Computed values

Formula  Symmetry  System  Method  Remark  Result  expt.
lithium strontium orthosilicate  I-42m, tetragonal  -  DD-RSH-CAM  -  calculated direct gap Eg,dir 9.469 eV  -
InNbO4  Pnc2  -  hybrid DFT (HSE06)  -  calculated direct gap Eg,dir 4.940 eV  -
ScCa2BiO6  R3, rhombohedral  [0001], [11-20] shear strain component = +3.38%  M06-SX  -  calculated direct gap Eg,dir 4.554 eV  -
ordered Sn0.25Ge0.25Si0.5O2  C2/m, monoclinic  -  r2SCAN50  -  calculated direct gap Eg,dir 8.468 eV  -
barium metavanadate  Pbam, orthorhombic  constrained to the BaNb2O6 lattice  HISS  -  calculated direct gap Eg,dir 3.719 eV  -
Zn3SnSe4  I-42m, tetragonal  -  EV93  -  calculated direct gap Eg,dir 1.857 eV  -
3R-gallium(II) selenide  -  at 3 GPa  HSE06+D3  -  calculated direct gap Eg,dir 1.844 eV  GaSe (R3m) at ambient pressure: band gap 2.0 eV
In6WO12  R-3, rhombohedral  uniaxial strain ∥ [0001]: +3.6%  HSE06@PBE  -  calculated direct gap Eg,dir 3.528 eV  -
Cs3K2AgSb2  R-3m, rhombohedral  ε_biax = -1.5% in the (0001) plane  hybrid DFT (HSE06)  -  calculated direct gap Eg,dir 1.970 eV; E(ε) − E(0) 2.245 meV per atom; half-trace of the in-plane stress tensor (compression negative) -0.586 GPa  -
cadmium carbodiimide  R-3m, rhombohedral  -  hybrid DFT (HSE06)  -  calculated direct gap Eg,dir 3.677 eV  -
CuGaSeTe  I212121, orthorhombic  ε_biax = +1.6% in the (100) plane  PBEsol0  -  calculated direct gap Eg,dir 1.570 eV  CuGaSeTe (I-42d): band gap 1.5 eV (film, optical transmittance and reflectance)
C2CdN2Se2  C2/m  at 0.5 GPa  optB88-vdW  -  calculated direct gap Eg,dir 1.902 eV  -
ordered Sr0.5Ca0.5SO4  R-3, rhombohedral  -  hybrid DFT (HSE06)  -  calculated direct gap Eg,dir 8.102 eV  -
ordered SnS0.4Se0.6  I4/mmm, tetragonal  constrained to the Pb5S2Se3 lattice  r2SCAN50  doubtful: the cells may differ in a second way, such as a distortion that only some of them made, so their differences needn't come from the stated change  calculated direct gap Eg,dir 1.486 eV  -
reidite (ZrSiO4)  I41/a  +1.5% biaxial strain in the (110) plane, other dimensions held  CAM-B3LYP  -  calculated direct gap Eg,dir 9.387 eV  -
HfRuTe  F-43m, cubic  -  evGW0@r2SCAN  -  calculated direct gap Eg,dir 0.550 eV  -